When Fe3Si (Fm-3m) is calculated with HSE, the atomic volume is 12.3 A^3/atom. Measurements on it find a volume of 11.34 Å³/atom (diffraction).

When Mg2ZrPbO6 (R3) is calculated with SCAN, the atomic volume is 11.7 A^3/atom.

We ran r2SCAN0 on TlAgTe2 (I-4m2) and found that its atomic volume is 29.4 A^3/atom. Experimentally, TlAgTe2 (I-4m2) has a volume of 29.23 Å³/atom (diffraction).

When SrRuO3 (Pnma) is calculated with GGA-PBEsol, the atomic volume is 11.8 A^3/atom. Experiment gives SrRuO3 (Pnma) a volume of 12.08 Å³/atom (diffraction).

We ran GGA-PBEsol on RuIr2Co (Cm) and found that its atomic volume is 13.0 A^3/atom.

When WTeS (P-3m1) is calculated with r2SCAN+rVV10, the atomic volume is 22.0 A^3/atom.

When Zr2NbRu (P4/mmm) is calculated with r²SCAN, the atomic volume is 18.9 A^3/atom.

When Ba2GdInSe5 (Cmc21) is calculated with B3LYP, the atomic volume is 32.5 A^3/atom. Measurements on it find a volume of 29.57 Å³/atom (153 K, diffraction).

When PbSnSSe (C2/m) is calculated with r²SCAN, the atomic volume is 27.0 A^3/atom.

We ran r²SCAN on a random alloy of Y0.75Sn0.25MgCu4 (F-43m) and found that its atomic volume is 15.1 A^3/atom.

When RuCuCo (Pmm2) is calculated with GGA-PBEsol, the atomic volume is 11.8 A^3/atom.

We ran r2SCAN+rVV10 on Tl3NdSm2S6 (C2/m) and found that its atomic volume is 27.1 A^3/atom.

We ran GGA-PBEsol on HfCrIr6 (P4/mmm) and found that its atomic volume is 14.3 A^3/atom.

When NiPt9Al2 (P4/mmm) is calculated with r²SCAN, the atomic volume is 14.6 A^3/atom.

We ran r2SCAN+rVV10 on BiHg4S2Cl5 (P21) and found that its atomic volume is 28.1 A^3/atom.

We ran SevenNet-l3i5 (machine-learned potential) on ordered Hf0.5Ti0.5RuN (Pm) and found that its atomic volume is 12.3 A^3/atom.

We ran r2SCAN+rVV10 on Ru2Pd3Sb5 (P63/mmc) (no spin) and found that its atomic volume is 19.7 A^3/atom.

When K2Be3Se4 (P2/c) is calculated with r²SCAN, the atomic volume is 21.8 A^3/atom.

When Ra2HgO2Br2 (C2/m) is calculated with r2SCAN+rVV10, the atomic volume is 27.7 A^3/atom.

When TiGeO4 (I-4m2) is calculated with rigid-ion Morse (force field), the atomic volume is 10.8 A^3/atom.

When Zn2PN3 (Cmc21) is calculated with r²SCAN, the atomic volume is 10.4 A^3/atom.

When Sr2LaSi (P4/nmm) is calculated with r²SCAN, the atomic volume is 44.9 A^3/atom.

When WO2 (P63/mmc) is calculated with r2SCAN+rVV10, the atomic volume is 11.3 A^3/atom. In the lab, WO2 (P21/c) shows a volume of 11.09 Å³/atom (diffraction).

When NbNi2 (P63/mmc) (-2% biaxial strain in the (0001) plane) is calculated with GGA-PBEsol, the atomic volume is 12.2 A^3/atom.